{"formula": "Li2CN2", "sg": "I4/mmm", "case": "+1% [001] uniaxial strain", "xc": "DFT-PBEsol", "electron effective mass [m_e]": 0.72}
{"formula": "Mg2P2Se6", "sg": "R-3", "xc": "DFT-r2SCAN", "electron effective mass [m_e]": 0.64}
{"formula": "ZnGaSnP3", "sg": "Cc", "xc": "DFT-r2SCAN", "electron effective mass [m_e]": 0.16}
{"formula": "rock-salt RbI", "sg": "Fm-3m", "xc": "DFT-PBEsol", "electron effective mass [m_e]": 0.33, "experiment": "electron mass = 0.72 m_e (polaron mass, low temperature, cyclotron resonance)"}
{"formula": "nitratine (NaNO3)", "sg": "R-3c", "case": "at p = 7.5 GPa", "xc": "SCAN", "remark": "doubtful", "electron effective mass [m_e]": 2.88}
{"formula": "rock-salt MgSe", "case": "-1.5% [110] uniaxial strain", "xc": "DFT-PBE", "remark": "doubtful", "electron effective mass [m_e]": 0.29}
{"formula": "B3 BeTe", "xc": "DFT-PBE", "electron effective mass [m_e]": 0.36}
{"formula": "GaAl2Cu3O6", "sg": "C2/m", "xc": "DFT-PBEsol", "electron effective mass [m_e]": 0.60}
{"formula": "BiNaSeS", "sg": "I41md", "xc": "WC", "remark": "doubtful: the k-points may have missed a band edge, or a crossing of bands", "electron effective mass [m_e]": 0.13}
{"formula": "C", "sg": "Fd-3m", "case": "+1.6% (001) biaxial strain", "xc": "DFT-r2SCAN", "electron effective mass [m_e]": 0.38, "experiment": "unstrained C (diamond, Fd-3m): electron mass = 0.386 m_e (single crystal, conductivity, time-resolved cyclotron resonance)"}
{"formula": "SnNb2O6", "sg": "C2/c", "xc": "DFT-r2SCAN", "electron effective mass [m_e]": 2.36}
{"formula": "SnZrSr2O6", "sg": "I4/m", "case": "(001) plane strained biaxially by +2.25%, remaining dimensions unchanged", "xc": "vdW-DF-cx", "electron effective mass [m_e]": 0.48}
{"formula": "AlGaN2", "sg": "P3m1", "xc": "r2SCAN+D3(BJ)", "electron effective mass [m_e]": 0.25}
{"formula": "Al2SrTe4", "sg": "I422", "xc": "r2SCAN+rVV10", "electron effective mass [m_e]": 0.31}
{"formula": "cubic AlAs", "case": "at p = 1.5 GPa", "xc": "DFT-r2SCAN", "electron effective mass [m_e]": 0.31, "experiment": "AlAs (F-43m) at ambient pressure: electron mass = 0.34 m_e (300 K, density-of-states, per valley)"}
{"formula": "tetragonal PbTiO3", "sg": "P4mm", "xc": "WC", "remark": "doubtful", "electron effective mass [m_e]": 0.84}
{"formula": "GaB2N2P", "sg": "P3m1", "case": "on the lattice of AlB2N2P", "xc": "DFT-PBEsol", "electron effective mass [m_e]": 0.40}
{"formula": "RbHS", "sg": "P21/m", "xc": "DFT-r2SCAN", "electron effective mass [m_e]": 0.42}
{"formula": "ZnSiN2", "sg": "P3m1", "case": "at 4.5 GPa", "xc": "DFT-PBEsol", "electron effective mass [m_e]": 0.25}
{"formula": "zinc-blende GaP", "sg": "F-43m", "case": "+1.6% (001) biaxial strain", "xc": "revTPSS", "electron effective mass [m_e]": 0.32, "experiment": "GaP (F-43m): electron mass = 0.25 m_e (n-type, cyclotron mass, B along [100], pulsed-field cyclotron resonance)"}
{"formula": "BN", "sg": "F-43m", "case": "+1.2% uniaxial strain along [110]", "xc": "DFT (LDA)", "electron effective mass [m_e]": 0.39}
{"formula": "CsHgF3", "sg": "Pm-3m", "case": "on the lattice of CsCdF3", "xc": "revPBE", "electron effective mass [m_e]": 0.33}
{"formula": "zinc-blende InP", "case": "+3% [001] uniaxial strain, lateral dimensions fixed", "xc": "SCAN", "electron effective mass [m_e]": 0.06, "experiment": "unstrained InP (F-43m): electron mass = 0.077 m_e (conductivity)"}
{"formula": "SnSi5", "sg": "I-4m2", "xc": "DFT-r2SCAN", "electron effective mass [m_e]": 0.28}
{"formula": "MgGeN2", "sg": "R3m", "xc": "rSCAN", "electron effective mass [m_e]": 0.15}
{"formula": "BiGeSbO6", "sg": "P312", "xc": "DFT-r2SCAN", "electron effective mass [m_e]": 0.44}
{"formula": "Li9PN2", "sg": "R-3m", "xc": "DFT-PBEsol", "electron effective mass [m_e]": 0.36}
{"formula": "Mg3ZnO4", "sg": "Pm-3m", "case": "-2% biaxial strain in the (001) plane", "xc": "DFT-PBEsol", "electron effective mass [m_e]": 0.29}
{"formula": "InGaP2", "sg": "P3m1", "xc": "DFT-PBE", "electron effective mass [m_e]": 0.07, "experiment": "InGaP2 (alloy, F-43m): electron mass = 0.092 m_e (film, optically detected cyclotron resonance)"}
{"formula": "NbLaS4", "sg": "C2/c", "xc": "vdW-DF", "electron effective mass [m_e]": 0.49}
{"formula": "GeClF3", "sg": "R3m", "xc": "r2SCAN+rVV10", "electron effective mass [m_e]": 0.80}
{"formula": "PaBiBa2O6", "sg": "P21/c", "xc": "DFT-r2SCAN", "remark": "or more", "electron effective mass [m_e]": 50.00}